In the lab, BiSeI (Pnma) shows a formation enthalpy of -103 kJ/mol (at 298 K, by electromotive force measurements). When bismuth selenoiodide (Pnma) is calculated with r2SCAN+D3, the heat of formation is -0.49 eV per atom.
We ran DFT (r2SCAN) on Ni4YCaP4 (P4/mmm) and found that its elastic stiffness C11 is 265 GPa, its elastic stiffness C12 is 60.6 GPa, its elastic stiffness C13 is 92.8 GPa, its elastic stiffness C33 is 238 GPa, its elastic stiffness C44 is 104 GPa and its elastic stiffness C66 is 60.5 GPa.
We ran DFT (r2SCAN) on Ru3Mn (P6_3/mmc) and found that its CIE 1976 lightness is 86, its a* value is -1, its b* (CIELAB color) is -2 and its C* (CIELAB color) is 2.
We ran DFT (r2SCAN) on In2PtK2O6 (C2/m) and found that its volume is 15.1 Å³ per atom.
We ran DD-RSH-CAM on Va_S in AlCuTeS (Cc) and found that its (2+/0) transition level above the valence band is 0.51 eV, its (2+/0) transition level below the conduction band is 2.47 eV, its acceptor ionization energy (0/-) is 1.60 eV, its (0/-) acceptor level below the conduction band is 1.38 eV, its (-/2-) double acceptor level above the valence band is 2.22 eV and its (-/2-) double acceptor level below the conduction band is 0.76 eV.
When Sn3Pd12Mo (P4/mmm) is calculated with DFT (r2SCAN), the magnetic moment on the molybdenum atom is 1.09 μB.
When neutral Va_Ge (site 2 of 15) in Ge15C (P1) (Ge-rich limit, 32-atom supercell) is calculated with SCAN (remark: doubtful: it includes the strain energy of another functional's geometry), the formation energy E_f is 2.78 eV.
When LiSi2N3 (Cmc2_1) is calculated with DFT (r2SCAN), the r2SCAN-BTE κl ∥ a at room temperature is 50.70 W m-1 K-1, the lattice contribution to the thermal conductivity along b at room temperature (Boltzmann transport, r2SCAN meta-GGA) is 70.38 W m-1 K-1, the κph ∥ c (300 K, BTE, r2SCAN) is 67.13 W m-1 K-1, the phonon mean free path at which the normalized cumulative κL reaches 0.5 (BTE with r2SCAN, T = 300 K) is 139.0 nm, the direction-averaged phonon thermal conductivity of the isotopically pure crystal at room temperature from the Boltzmann transport equation with r2SCAN is 65.92 W m-1 K-1 and the four-phonon (4ph) share of scattering among the phonons responsible for heat transport at room temperature from the Peierls–Boltzmann equation in r2SCAN is 6.6 %.
We ran HSEsol on Ga7Al8GeSb16 (P1) and found that its magnetic moment per atom is 0.00 Bohr magnetons per atom.
When Y2ScRuGa3Ge2 (Amm2) is calculated with DFT (r2SCAN), the ħω_p (intraband, unscreened) is 2.01 eV, the unscreened plasma energy (minimum over polarisation directions) is 1.70 eV, the first (lowest) plasmon energy is 15.24 eV, the solar absorptivity of the opaque material is 50 %, the daylight transmission at 10 nm thickness is 21 % and the width of the photon-energy range with hyperbolic dispersion is 0.00 eV.
We ran DFT (r2SCAN) on Ga2Cu3 (C2/m) and found that its ħω_p is 8.28 eV, its Fermi-surface rms average of vF is 11.5 ×10⁵ m/s, its ρλ is 8.59 ×10⁻¹⁶ Ω m², its minimum plasma frequency is 7.84 eV, its maximum plasma frequency is 8.68 eV and its ρλ product along the best axis is 7.68 ×10⁻¹⁶ Ω m².
We ran DFT (r2SCAN) on VInF6 (R-3) (remark: the magnetic order is undecided) and found that its magnetic moment per atom is 0.25 Bohr magnetons per atom.
We ran PBEsol+DMFT on Cr5Ge3C (P63/mcm) and found that its highest long-lived on-site d-electron moment in the paramagnetic (PM) phase is 0.596 μB, its highest instantaneous on-site magnetic moment of the d electrons is 2.021 μB and its quasiparticle mass renormalisation is 1.583.
We ran DFT (r2SCAN) on the (10-11) surface of Fe6Si2B (P-62m) and found that its workfunction is 4.14 eV.
When Al on C's site next to As on C's site in C (Fd-3m) is calculated with DFT (r2SCAN), the binding energy Eb ((Al_C-As_C)^{2+} from Al_C^{+} + As_C^{+}, energy released on pairing) is 0.08 eV, the binding energy Eb ((Al_C-As_C)^{+} from Al_C^{0} + As_C^{+}, energy released on pairing) is -0.16 eV and the binding energy Eb ((Al_C-As_C)^{0} from Al_C^{-} + As_C^{+}, energy released on pairing) is -0.35 eV.
When Cu2CaKCl6 (P-1) is calculated with r2SCAN+U+rVV10, the K 3p electron count per atom (filled states) is 6.0, the DOS-weighted average of E − EF over occupied K 3p states is -12.37 eV, the Cu 3d electron count per atom (filled states) is 9.6, the DOS-weighted average of E − EF over occupied Cu 3d states is -2.79 eV, the Cl 3p electron count per atom (filled states) is 5.7 and the DOS-weighted average of E − EF over occupied Cl 3p states is -2.77 eV.
When filled skutterudite Fe4PrP12 is calculated with DFT (r2SCAN), the electronic density of states at the Fermi level N(EF) is 0.37 per eV per atom.
We ran hybrid DFT (HSE06) on BiLaRb2Te3S (Pm) and found that its enthalpy of mixing ΔH_mix from the P2/m end members Rb2LaBiTe4 and Rb2LaBiS4 is 5.345 meV/atom.
We ran hybrid DFT (HSE06) on As_N in Zr6NO (R-3) (1-in-4 replacement) and found that its density of states within about 0.4 eV of the Fermi energy is 0.402 states/eV per atom.
We ran r2SCAN+rVV10 with HSE06 band edges on cubic CdS(100) on top of cubic CuBr(100), lattice match 2 (remark: not checked against measurements) and found that its valence band offset (CdS relative to CuBr) is -1.30 eV and its conduction band offset (CdS relative to CuBr) is -1.38 eV.
We ran r2SCAN with spin–orbit coupling on RhSi3P3 (P2_1) and found that its S (undoped, 900 K) is -99 uV/K.
When the (110) surface plane of AlRu4Ti5 (P4/mmm) (4.3 Å thin film) is calculated with PET-MAD-S 1.6 (machine-learned potential), the surface energy σ is 2.28 J m-2.
We ran r2SCAN+U on CrZnFrF6 (Imma) and found that its shortest Cr–F distance is 1.90 Å, its shortest Zn–F distance is 1.98 Å and its shortest Fr–F distance is 3.14 Å.
We ran r2SCAN with HSE06 band edges on Va_O in magnesium pyrovanadate (P-1) (2i Wyckoff site with reduced coordinates (0.32, 0.26, 0.23)) (remark: further charges may be stable) and found that its 0–0 transition energy for hole capture starting from charge state +1 is 2.71 eV, its reorganisation energy λ for hole capture by a centre of charge +1 is 0.95 eV, its mean phonon energy of the q → q + 1 hole-capture transition with q = +1 is 87 meV, its Huang–Rhys factor (lower bound) for hole capture in the +1 charge state is 10.9, its classical hole capture barrier from the configuration coordinate diagram (initial charge +1) is 0.81 eV and its luminescence band maximum for radiative capture of a hole by the defect with charge +1 is 1.76 eV.
When FePbBrCl4 (P-1) is calculated with r2SCAN+U+rVV10, the electron DOS effective mass is 14 m_e, the effective density of states in the conduction band at room temperature is 1.4e+21 cm^-3, the energy of the next same-spin conduction band above the lowest conduction band is 0.03 eV, the hole eff. mass is 3.4 m_e, the DOS effective mass m*_DOS (holes) is 3.0 m_e and the effective valence band density of states (300 K) is 1.3e+20 cm^-3.
We ran r2SCAN+rVV10 on C7H6CuIN4 (P-1) and found that its average QTAIM atomic volume of Cu is 14.6 Å^3, its average QTAIM atomic volume of C is 9.8 Å^3, its average QTAIM atomic volume of N is 13.2 Å^3, its average QTAIM atomic volume of H is 6.0 Å^3 and its average QTAIM atomic volume of I is 46.2 Å^3.
When a sheet of Hf5S5Se3Te2 (Cm) (1 layer) is calculated with DFT (LDA) (remark: doubtful: it includes the strain energy of another functional's geometry), the heat of formation is -1.40 eV per atom.
When In2Ge3N4 (C2/m) is calculated with DFT (r2SCAN), the crystal density is 6.07 g cm⁻³, the decomposition energy ΔEd (compound minus competing phases) is 32 meV/atom, the atomization energy per atom is 4.05 eV per atom and the DOS at the Fermi level is 0.10 per eV per atom.
When MnFe2Co3 (P4/mmm) is calculated with DFT (r2SCAN), the d ln M/d ln V is 0.27 and the bulk modulus B is 205 GPa.
When Ta3VMn4Co8 (Pm-3m) (+1.5% biaxial strain in the (111) plane) is calculated with AM05, the magnetic moment per atom is 1.44 Bohr magnetons per atom.
When Mg3Sb (I4/mmm) is calculated with DFT (r2SCAN), the product of resistivity and electron mean free path along the least favourable axis is 17.0 ×10⁻¹⁶ Ω m².
When Sr2BaTe3 (P-3m1) (temperature: 300 K) is calculated with r2SCAN+rVV10, the phonon thermal conductivity in the a direction inside one 100 nm grain is 4.9 W m-1 K-1, the lattice contribution to the thermal conductivity along b within one grain of size 100 nm is 4.9 W m-1 K-1 and the grain-interior phonon thermal conductivity parallel to c at 100 nm grain size is 4.7 W m-1 K-1.